{"formula": "Pu3HgCs2O12", "sg": "P-1, #2", "xc": "r²SCAN+U", "magnetic moment [μB/atom]": 0.2}
{"formula": "antifluorite K2Te(110) on top of cubic PbTiO3(110)", "xc": "r²SCAN+rVV10", "shortest distance across [Å]": 2.56, "interface dipole [eV]": -1.12}
{"formula": "NpPaMnO6", "sg": "P21/c, #14", "xc": "r²SCAN+U", "energy above hull [meV/atom]": 123, "density [g/cm³]": 8.12}
{"formula": "Sn2MgSb2", "sg": "Cmc21, #36", "xc": "r²SCAN+rVV10", "shear modulus [GPa]": 14.6, "Young's modulus [GPa]": 38.7, "Poisson ratio": 0.32, "density [g/cm³]": 5.89, "hydrostatic bulk modulus [GPa]": 32.7, "universal anisotropy index": 1.6}
{"formula": "GaBeKCl4", "sg": "P21/m, #11", "xc": "r²SCAN+rVV10", "distance to the next valence band [eV]": 0.00}
{"formula": "CoEuLaH6", "sg": "F-43m, #216", "xc": "HSE06", "calculated gap of one spin [eV]": 3.30}
{"formula": "LiN3", "sg": "C2/m", "xc": "r2SCAN", "strongest Raman line [cm-1]": 115, "strongest Raman line percent of area": 45, "strongest Raman line efficiency [×10⁻⁹ per cm per sr]": 410, "total Raman efficiency [×10⁻⁹ per cm per sr]": 930, "mean electronic permittivity": 2.76}
{"formula": "NaCu4Sb2", "sg": "R-3m", "case": "(10-11) surface, ending in Cu over Sb", "xc": "r2SCAN", "tensile surface stress averaged over directions [N/m]": 1.2}
{"formula": "BiNiPt6", "sg": "P4/mmm, #123", "xc": "LDA", "magnetic moment [μB/atom]": 0.1}
{"formula": "MgSc4", "sg": "I4/mmm, #139", "xc": "r2SCAN", "volume [Å³/atom]": 25}
{"formula": "SnAg2MgSe4", "sg": "I-42m, #121", "xc": "HSEsol", "lowest optical phonon at the zone centre (negative if imaginary) [cm⁻¹]": 37.87}
{"formula": "Sn2TiHfC4", "sg": "P3m1, #156", "case": "-3% (11-20) biaxial strain", "xc": "DD-RSH-CAM+SOC", "calculated band gap [eV]": 1.7}
{"formula": "Y2Nb4Al3N3", "sg": "C2/c", "xc": "r2SCAN", "field gradient Vzz (Y) [×10²¹ V/m²]": 2.98, "field gradient's asymmetry (Y)": 0.12}
{"formula": "Ga8FeY2", "sg": "P4/mmm, #123", "xc": "r2SCAN", "remark": "metallic, and in good metals electrons carry most of the heat", "bulk over shear modulus": 1.53, "longitudinal sound speed [km/s]": 4.70, "transverse sound speed [km/s]": 2.78, "mean sound speed [km/s]": 3.08, "Debye temperature [K]": 350, "minimum lattice thermal conductivity [W/(m K)]": 0.83}
{"formula": "Tl2GeTe3O12", "sg": "R-3m", "xc": "r2SCAN", "electrons per atom (filled shells, O 2p)": 5.0, "band centre from the valence band top (filled shells, O 2p) [eV]": -2.54}
{"formula": "AgLiBr3", "sg": "Cc, #9", "xc": "r²SCAN+rVV10", "mean interband ε2 from 800 to 2500 nm": 7.2}
{"formula": "amorphous silicon calcium oxynitride (Ca/(Si+Ca) = 0.08, N/(N+O) = 0.76)", "xc": "r²SCAN+rVV10", "remark": "a learned potential made the glass", "density [g/cm³]": 2.95}
{"formula": "NpCuLiS3", "sg": "Cmcm, #63", "xc": "r2SCAN", "energy above hull [meV/atom]": 6, "cohesive energy [eV/atom]": 4.51, "density [g/cm³]": 5.53, "formation energy with spin-orbit coupling [eV/atom]": -1.390}
{"formula": "Co2ZrGe2", "sg": "I4/mmm, #139", "xc": "r2SCAN", "shear modulus [GPa]": 76.8, "Young's modulus [GPa]": 198, "Poisson ratio": 0.29, "density [g/cm³]": 8.08, "hydrostatic bulk modulus [GPa]": 157, "universal anisotropy index": 0.14}
{"formula": "PdCo2CsBr8", "sg": "R-3, #148", "xc": "r²SCAN+U+rVV10", "energy above hull [meV/atom]": 84, "density [g/cm³]": 4.69}
{"formula": "Sc2CoSi3", "sg": "Cm", "xc": "r2SCAN", "interband ε2 (0.5 eV)": 58, "interband ε2 (0.75 eV)": 53, "interband ε2 (1 eV)": 38, "interband ε2 (1.25 eV)": 30, "interband ε2 (1.5 eV)": 28, "interband ε2 (2 eV)": 22}
{"formula": "Sn5Se4", "sg": "P21/c, #14", "xc": "r²SCAN with spin–orbit coupling", "valence spin splitting [meV]": 0.00, "valence spin splitting coefficient α [eV Å]": 0.00, "conduction spin splitting [meV]": 0.00, "conduction spin splitting coefficient α [eV Å]": 0.00}
{"formula": "CoFeP2O7", "sg": "P1", "xc": "r²SCAN+U", "elastic constant (C11) [GPa]": 185, "elastic constant (C12) [GPa]": 121, "elastic constant (C13) [GPa]": 82.7, "elastic constant (C22) [GPa]": 224, "elastic constant (C23) [GPa]": 117, "elastic constant (C33) [GPa]": 162}
{"formula": "HfTaNb4", "sg": "C2/m", "xc": "r2SCAN", "states at the Fermi level [per eV per atom]": 1.58}
{"formula": "C16H24Cl2N2O4", "sg": "P-1, #2", "case": "+2% (001) biaxial strain", "xc": "HSE06+D3", "volume [Å³/atom]": 9, "expt.": "unstrained C16H24Cl2N2O4 (P-1): volume 8.71 Å³/atom (100 K, diffraction)"}
{"formula": "Ca4Al6O13", "sg": "I-43m", "xc": "r2SCAN", "rms displacement along one axis at 298 K (Ca) [Å]": 0.092, "rms displacement along one axis at 298 K (Al) [Å]": 0.079, "rms displacement along one axis at 298 K (O) [Å]": 0.101}
{"formula": "HfZrO4", "sg": "Pc", "case": "Si on Hf's site next to W on Hf's site, an ordered alloy", "xc": "PBE0", "remark": "some electrons of Si_Hf–W_Hf(-3) may be the host's own; some electrons of Si_Hf(-2) may be the host's own", "binding energy (positive if they attract) (Si_Hf(-2) + W_Hf(-1) → Si_Hf–W_Hf(-3)) [eV]": 0.20}
{"formula": "RhMnO4", "sg": "I41md, #109", "xc": "r²SCAN+U", "mean Bader charge (Mn) [e]": 2.05, "mean Bader charge (Rh) [e]": 1.73, "mean Bader charge (O) [e]": -0.94}
{"formula": "CuBaN(100)", "sg": "C2/c, #15", "case": "outermost layer half a plane of Cu, subsurface Ba", "xc": "r2SCAN", "surface energy [J/m2]": 1.0}
{"formula": "Sr2In2O5", "sg": "C2/m", "case": "Mn on In's site, in the growth that favours it most", "xc": "r²SCAN with HSE06 band edges", "remark": "further charges may be stable", "formation energy with Fermi level at valence band top (charge +2) [eV]": -1.70}
{"formula": "TaRhO4", "sg": "I41md, #109", "case": "calculated at 600 K", "xc": "r2SCAN", "frequency below which heat is carried (50%) [cm-1]": 69, "frequency below which heat is carried (90%) [cm-1]": 224}
{"formula": "ZnSi", "sg": "Pnma, #62", "case": "keeping the MgSi lattice", "xc": "HSE06", "calculated band gap [eV]": 0.0}